Calculated properties

AuPdSn (space group P4/nmm, #129), constrained to the AuInSn lattice by PBEsol+DMFT => Sommerfeld coefficient γ 3.852 mJ/(mol K²)
IrNiSi (space group P4/nmm) by PBEsol+DMFT => Sommerfeld coefficient γ 7.326 mJ/(mol K²)
Hf2ZrFe4Si4 (space group Immm, #71) by r²SCAN => energy above hull (E_hull) 27 meV/atom, cohesive energy of the solid 5.67 eV/atom, total DOS at the Fermi energy 0.44 per eV per atom, bare Sommerfeld coefficient 11.3 mJ/(mol K²), D_calc 8.13 g cm⁻³, DFT+SOC formation energy -0.604 eV/atom
ScHfZr (space group I4mm, #107) by r²SCAN => energy above hull (E_hull) 104 meV/atom, cohesive energy of the solid 5.27 eV/atom, total DOS at the Fermi energy 1.48 per eV per atom, bare Sommerfeld coefficient 10.50 mJ/(mol K²), D_calc 7.42 g cm⁻³, DFT+SOC formation energy 0.083 eV/atom
MnAu2Zn3 (space group Cmmm, #65) by r²SCAN => energy above hull (E_hull) 25 meV/atom, cohesive energy of the solid 2.63 eV/atom, total DOS at the Fermi energy 0.28 per eV per atom, bare Sommerfeld coefficient 4.02 mJ/(mol K²), D_calc 11.75 g cm⁻³, DFT+SOC formation energy -0.223 eV/atom
TaNiGa (space group F-43m, #216) by r²SCAN => constant-volume heat capacity at 50 K 14.4 J/(mol K), constant-volume heat capacity at 100 K 40.8 J/(mol K), constant-volume heat capacity at 200 K 62.7 J/(mol K), constant-volume heat capacity at 298 K 69.0 J/(mol K), constant-volume heat capacity at 600 K 73.2 J/(mol K), constant-volume heat capacity at 1000 K 74.4 J/(mol K)
bcc chromium (Cr) by r²SCAN => S_vib(50 K) 0.6 J/(mol K), S_vib(100 K) 4.5 J/(mol K), S_vib(200 K) 15.2 J/(mol K), S_vib(298 K) 23.7 J/(mol K), S_vib(600 K) 40.1 J/(mol K), S_vib(1000 K) 52.6 J/(mol K) [observed: standard entropy = 23.8 J/(mol K) (298.15 K, evaluated compilation)]
SmMnSi (space group P4/nmm) by r²SCAN => energy above hull (E_hull) 0.0 meV/atom, total DOS at the Fermi energy 0.27 per eV per atom, bare Sommerfeld coefficient 1.89 mJ/(mol K²), D_calc 6.38 g cm⁻³, total mag. moment w/o 4f contribution 0.00 μB per formula unit
YScPd4Al2 (space group P-6m2, #187) by r²SCAN => energy above hull (E_hull) 23 meV/atom, cohesive energy of the solid 4.91 eV/atom, total DOS at the Fermi energy 0.57 per eV per atom, bare Sommerfeld coefficient 10.64 mJ/(mol K²), D_calc 7.14 g cm⁻³
scheelite-type NH4TcO4 by r2SCAN+rVV10 => S_vib(50 K) 23 J/(mol K), S_vib(100 K) 58 J/(mol K), S_vib(200 K) 123 J/(mol K), S_vib(298 K) 172 J/(mol K), S_vib(600 K) 281 J/(mol K), S_vib(1000 K) 378 J/(mol K)
Hf4PtAg (space group P4/mmm, #123) by r²SCAN => energy above hull (E_hull) 30 meV/atom, cohesive energy of the solid 6.11 eV/atom, total DOS at the Fermi energy 0.54 per eV per atom, bare Sommerfeld coefficient 7.62 mJ/(mol K²), D_calc 14.14 g cm⁻³, DFT+SOC formation energy -0.441 eV/atom
La2Rh4InGa3 (space group P-4m2, #115) by r²SCAN => energy above hull (E_hull) 33 meV/atom, cohesive energy of the solid 4.89 eV/atom, total DOS at the Fermi energy 0.42 per eV per atom, bare Sommerfeld coefficient 10.0 mJ/(mol K²), D_calc 8.61 g cm⁻³